First-principles data

r²SCAN run on RbC2N7O6 [P-1, triclinic] (remark: without LO-TO splitting) finished: maximum zone-center phonon frequency (no LO-TO splitting) = 1658 1/cm
MACE-MPA-0 (machine-learned potential) run on ZrWV4 [F-43m, cubic] (remark: without LO-TO splitting) finished: maximum zone-center phonon frequency (no LO-TO splitting) = 280 1/cm
r²SCAN run on barium selenite [P21/m, monoclinic] (remark: without LO-TO splitting) finished: maximum zone-center phonon frequency (no LO-TO splitting) = 805 1/cm
N12 run on SrPtTeO6 [P312] (remark: without LO-TO splitting) finished: maximum zone-center phonon frequency (no LO-TO splitting) = 665 1/cm
r²SCAN+rVV10 run on rhombohedral boron nitride, -1.5% uniaxial strain along [11-20] (remark: without LO-TO splitting) finished: maximum zone-center phonon frequency (no LO-TO splitting) = 1407 1/cm; vs observed: unstrained BN (rhombohedral, ABC stacking, R3m): highest zone-centre phonon 1366 cm⁻¹ (powder, Raman spectroscopy)
PBEsol run on zinc carbodiimide [I-42d, tetragonal], -1.5% uniaxial strain along [110] (remark: without LO-TO splitting) finished: maximum zone-center phonon frequency (no LO-TO splitting) = 2093 1/cm
r²SCAN run on olivine-type LiScSiO4 (remark: without LO-TO splitting) finished: maximum zone-center phonon frequency (no LO-TO splitting) = 1056 1/cm
MACE-MPA-0 (machine-learned potential) run on Ti4In3 [P6/mmm, hexagonal] (remark: without LO-TO splitting) finished: maximum zone-center phonon frequency (no LO-TO splitting) = 255 1/cm
PET-OMat-S (machine-learned potential) run on Ti3Rh [Cmcm, orthorhombic] (remark: without LO-TO splitting) finished: maximum zone-center phonon frequency (no LO-TO splitting) = 281 1/cm
r²SCAN+rVV10 run on HfZrNbTe6 [P3m1], -1.6% biaxial strain in the (0001) plane (remark: without LO-TO splitting) finished: maximum zone-center phonon frequency (no LO-TO splitting) = 247 1/cm
PBEsol run on ZrAgSi [P-6m2, hexagonal] (remark: without LO-TO splitting) finished: maximum zone-center phonon frequency (no LO-TO splitting) = 328 1/cm
HSE06 run on V3Mo5 [P4/mmm, tetragonal] (remark: without LO-TO splitting) finished: maximum zone-center phonon frequency (no LO-TO splitting) = 323 1/cm